Computed values

## Zr₅N₆ in C2/m, #12
DFT-r2SCAN results
V/N: 12.9 Å³/atom

## PuGa₂ in P6/mmm, #191
DFT-r2SCAN results
V/N: 20.1 Å³/atom

## HfZn₅ in P-62m, #189
DFT-r2SCAN results
V/N: 15.2 Å³/atom

## Tl₃Dy₂ErTe₆ in C2/m, #12
r²SCAN+rVV10 results
V/N: 33.8 Å³/atom

## Zr₃TaSe₈ in R-3m, #166
r²SCAN+rVV10 results
V/N: 25.1 Å³/atom

## NaAu₂PSe₄ in I222, #23, under an applied pressure of 1.5 GPa
SOGGA results
V/N: 22.7 Å³/atom

## ZrMoS₂Te₂ in P-6m2, #187
r²SCAN+rVV10 results
V/N: 22.6 Å³/atom

## TiGaAs in P4/nmm
DFT-PBEsol results
V/N: 16.3 Å³/atom

## TaNb₆Zn in Pm-3, #200
DFT-r2SCAN results
V/N: 17.7 Å³/atom

## TiNi₂Ga in P4/mmm, #123, biaxially strained by -0.8% in the (001) plane
DFT-PBEsol results
V/N: 12.5 Å³/atom
experiment: unstrained TiNi2Ga (Fm-3m): volume = 12.71 Å³/atom (diffraction)

## Na₂LaBiS₄ in P2/m, #10, +1.5% strain applied along the [100] axis
PET-OMat-S (machine-learned potential) results
V/N: 25.3 Å³/atom

## SnGe₂Si₅ in P-42m, #111, -1% strain applied along the [001] axis
DFT-PBEsol results
V/N: 22.1 Å³/atom

## anatase TiO2 in I41/amd
vdW-DF-C09 results
V/N: 11.4 Å³/atom
experiment: volume = 11.36 Å³/atom (diffraction)

## BaGeN in R-3m, #166
DFT-r2SCAN results
V/N: 25.1 Å³/atom

## UV₂ in P6/mmm, #191
MS-PBEl results
V/N: 16.1 Å³/atom

## Bi1.733Ga0.267Te3 in R-3m, random alloy
r²SCAN+rVV10 results
V/N: 34.7 Å³/atom